First-principles data

- Mo3As2 in P4/m: r2SCAN meta-GGA crystal density 9.25 g/cc, energy above the convex hull of competing phases 152 meV atom⁻¹, atomization energy per atom 4.66 eV atom⁻¹, DOS(EF) 0.69 per eV per atom
- LiAgBr2 in P-4m2: r2SCAN+rVV10 theoretical lowest direct bandgap 2.76 eV
- AlGeTe3 in P-3m1: r2SCAN+D4 volume per atom 31 Å^3/atom
- TlNbO3 in C2/c: r2SCAN meta-GGA largest principal effective mass of holes 1.52 m₀, vertical energy spacing from the valence band edge to the next band below 0.03 eV, minimum energy separation to the next conduction band for states near the CBM 0.48 eV, minimum VB1–VB2 splitting over states near the VBM 0.00 eV, splitting between the spin-up and spin-down conduction band minima 0.00 eV, magnitude of the exchange splitting of the valence band edge 0.00 eV
- Na2PbHg3Cl12 in C2/m: r2SCAN meta-GGA magnetic moment per atom 0.0 μ_B/atom
- ilmenite NaNbO3: GGA-PBEsol G_VRH 40.51 GPa, VRH Young's modulus 104.6 GPa, elastic constant C11 205.5 GPa, elastic constant C12 101.5 GPa, elastic constant C13 31.41 GPa, elastic constant C33 95.80 GPa
- Bi2MoO6 in Aea2: HSE06 hybrid DFT theoretical band gap 3.2 eV [expt.: Bi2MoO6 (Pca21): optical gap = 2.72 eV (direct transition assumed, diffuse reflectance Tauc plot)]
- BaSnGe3O9 in P-6c2: HSE06 hybrid DFT theoretical lowest direct bandgap 5.06 eV
- ScInAlN3 in P3m1, +3% [0001] uniaxial strain, lateral dimensions fixed: GGA-PBEsol lowest ω_opt(Γ) (< 0 if imaginary) 115.8 cm⁻¹
- SrPdSn2Bi in I4mm: r2SCAN meta-GGA crystal density 7.63 g/cc, energy above the convex hull of competing phases 79 meV atom⁻¹, atomization energy per atom 3.47 eV atom⁻¹, DOS(EF) 0.20 per eV per atom
- BaSnV2O8 in C2/m: r2SCAN, averaged at 300 K average hole effective mass 2.71 m₀
- BeTe in F-43m, (110)-plane biaxial strain: +2.4%: SCAN theoretical min. direct gap 3.576 eV [expt.: unstrained BeTe (F-43m): smallest direct gap = 4.2 eV]
- LuYO3 in P3m1: GGA-PBEsol orientationally averaged effective hole mass (harmonic average) 0.866 m₀, G_VRH 47.98 GPa, VRH Young's modulus 130.6 GPa, elastic constant C11 264.6 GPa, elastic constant C12 154.8 GPa
- SrCdSn2O6 in R3: HSE06 hybrid DFT theoretical lowest direct bandgap 3.43 eV, crystal density 6.43 g/cc, energy above the convex hull of competing phases 27 meV atom⁻¹
- CoNi3Si8 in Pm-3m, neutral cobalt self-interstitial, 24-atom supercell: vdW-DF2 density of states within about 0.4 eV of the Fermi energy 0.223 states/eV per atom
- UCu2Ge2 in I4/mmm: GGA-PBE crystal density 9.94 g/cc, energy above the convex hull of competing phases 1 meV atom⁻¹, atomization energy per atom 4.34 eV atom⁻¹, DOS(EF) 1.21 per eV per atom
- PdF2-type CoF2, start: HSE06: G0W0 from HSE06 G0W0 quasiparticle band gap with an HSE06 starting point 7.33 eV, minimum spin-conserving direct band gap (HSE06+G0W0) 7.33 eV, spin splitting of the conduction band edge (HSE06+G0W0) 0.00 eV, exchange splitting of the valence band maximum from G0W0 on top of HSE06 0.00 eV
- SrIn4 in C2/m: GGA-PBE magnetic moment per atom 0.0 μ_B/atom
- 6H-SiC in P63mc, +1.6% uniaxial strain along [0001]: DFT-LDA theoretical band gap 1.9 eV [expt.: unstrained SiC (6H, P63mc): band gap = 3.0 eV (UV-Vis-NIR transmission)]
- PO2 in Fdd2: HSE06 hybrid DFT ΔEf -1.8 eV atom⁻¹
- KZn3Sb2As in P4/nmm: r2SCAN+rVV10 crystal density 5.39 g/cc, atomization energy per atom 2.34 eV atom⁻¹, DOS(EF) 0.221 per eV per atom
- MoTeSe in Pnma: r2SCAN meta-GGA (remark: without LO-TO splitting) highest-frequency Γ mode without LO–TO splitting 323 cm⁻¹
- Nd2SbTe3 in P-4m2: r2SCAN+rVV10, from the Fermi surface average Drude plasma frequency 4.80 eV
- HfSeTe in P3m1, free-standing 2D crystal, 3 ML: PBE+D3(BJ) cleavage energy Ecl 0.5 J/m^2